Calculated properties

Q: What does r²SCAN+rVV10 give for La6Sb2AsTe3 (space group C2/m)?
A: The energy above hull is 7 meV/atom, the cohesive energy is 5.24 eV/atom, the states at Fermi level is 0.43 per eV per atom, the unenhanced Sommerfeld coefficient is 12.2 mJ/(mol K²), the density is 6.36 g/cm³ and the formation energy with spin-orbit coupling is -1.777 eV/atom.

Task: estimate the DFT (r2SCAN) result for SnAu4Ag2Ca (space group R-3m).
Answer: energy above hull 93 meV/atom, cohesive energy 3.36 eV/atom, states at Fermi level 0.24 per eV per atom, unenhanced Sommerfeld coefficient 4.56 mJ/(mol K²), density 12.28 g/cm³ and formation energy with spin-orbit coupling -0.255 eV/atom

Q: What does PBEsol+DMFT give for Cu3Ag2Ru (space group P3m1)?
A: The electronic heat capacity coefficient γ is 14.370 mJ/(mol K²).

Q: What does DFT (r2SCAN) give for PdPtAuSn (space group F-43m)?
A: The energy above hull is 98 meV/atom, the cohesive energy is 4.41 eV/atom, the states at Fermi level is 0.37 per eV per atom, the unenhanced Sommerfeld coefficient is 3.48 mJ/(mol K²), the density is 15.11 g/cm³ and the formation energy with spin-orbit coupling is -0.275 eV/atom.

Task: estimate the DFT (r2SCAN) result for ScBi3Ba4O12 (space group Im-3m).
Answer: energy above hull 47 meV/atom, cohesive energy 4.94 eV/atom, states at Fermi level 0.20 per eV per atom, unenhanced Sommerfeld coefficient 9.2 mJ/(mol K²), density 7.45 g/cm³ and formation energy with spin-orbit coupling -2.217 eV/atom

Task: estimate the PBEsol+DMFT result for delafossite CoPdO2 ((0001) in-plane biaxial strain of +1.2%).
Answer: electronic heat capacity coefficient γ 1.492 mJ/(mol K²)
In experiments on unstrained CoPdO2 (R-3m), the Sommerfeld coefficient is 1.28 mJ/(mol K²).

Q: What does PET-OMAD-S (machine-learned potential) give for AlGaNi2 (space group Fm-3m)?
A: The lowest optical phonon at the zone centre (negative if imaginary) is 144.8 cm⁻¹, the mean linear thermal expansion coefficient at 300 K is 16.16 10⁻⁶/K, the mean Grüneisen parameter at 300 K is 2.318, the heat capacity at constant pressure at 300 K is 95.44 J/(mol K) and the entropy at 298.15 K is 123.92 J/(mol K).

Task: estimate the PBEsol+DMFT result for MgSc2Ni (space group P4/mmm).
Answer: electronic heat capacity coefficient γ 7.888 mJ/(mol K²)